DFT results

Sb3AsO2S4 in P-1; r2SCAN; electronic permittivity by r2SCAN: 7.15
Sr2PbSe3 in #164; r²SCAN+rVV10; hole mass in the heaviest direction: 0.71 mₑ; holes' distance to the next band at their edge: 0.54 eV; electrons' least distance to the next band, among the states near their edge: 1.26 eV; holes' least distance to the next band, among the states near their edge: 0.46 eV; distance from the electrons' edge to the other spin's: 0.00 eV; distance from the holes' edge to the other spin's: 0.00 eV
Sr2Mg2Hg in I4/mmm; r2SCAN; volume: 31.6 Å³ per atom
CsIO3 (caesium iodate) in #160; PBE; volume: 22.2 Å³ per atom; vs expt.: volume = 20.37 Å³/atom (296 K, diffraction)
Na4NiOF4 in #166; r²SCAN+U; magnetisation: 0.00 T; lead of parallel spins over the best other order: -19 meV per magnetic atom
vacancy-ordered double perovskite cesium hexabromohafnate; r²SCAN+rVV10; density: 4.92 g/cm³; energy above competing phases: -103 meV/atom; cohesive energy: 3.83 eV/atom
ZrIr3B in #221; r2SCAN; plasmonic quality −ε1/ε2 at 633 nm: 0.00; reflectance at 633 nm: 39 %; transmittance of daylight through a film 10 nm thick: 32 %; contrast of the reflectance between polarisations at 633 nm: 0 points; mean ε2 of the transitions between bands from 800 to 2500 nm: 37.3; mean absorption of a small sphere in water from 700 to 1350 nm: 5.9 μm² per μm³
AgFeF4 in #63; r²SCAN+U; density: 4.83 g/cm³; energy above competing phases: 11 meV/atom
LiBePdBr5 in #6; r²SCAN+rVV10; volume: 28.1 Å³ per atom
cubic disilver oxide, (110)-plane biaxial strain: +1.6%; PBEsol; density: 7.411 g/cm³; mean distance to the nearest neighbour: 2.037 Å; shortest distance from Ag to its first shell of neighbours: 2.036 Å; longest distance from Ag to its first shell of neighbours: 2.038 Å; strain normal to the (110) plane: -3.319 %; vs expt.: unstrained Ag2O (cubic, Pn-3m): density = 7.14 g/cm³ (289.65 K)
TaTiRh6 in #225; PBEsol; longitudinal speed of sound in a polycrystal: 6.256 km/s; transverse speed of sound in a polycrystal: 3.576 km/s; elastic Debye temperature: 491.1 K
SrCo2Ge2O8 in P1; r2SCAN; magnetic moment: 0.61 μB per atom
Cd3Ga2SnO8 in Cm, -1.2% biaxial strain in the (001) plane; LDA; volume: 12.4 Å³ per atom
Li2MgCd in #225; phonons alone in r²SCAN, at 300 K; mean free path of electrons at 300 K in r2SCAN: 12.8 nm
NbMo2 in P-3m1; PBEsol; resistivity times mean free path, ρλ (mean over directions): 6.810 10⁻¹⁶ Ω m²; resistivity times mean free path, ρλ (in the basal plane): 7.005 10⁻¹⁶ Ω m²; resistivity times mean free path, ρλ (along c): 6.452 10⁻¹⁶ Ω m²; Poisson's ratio (Hill average): 0.316; longitudinal speed of sound in a polycrystal: 6.249 km/s; transverse speed of sound in a polycrystal: 3.243 km/s
Cs2LiScCl6 in R-3m; mBJ; hole mass (harmonic mean over directions): 2.286 m_e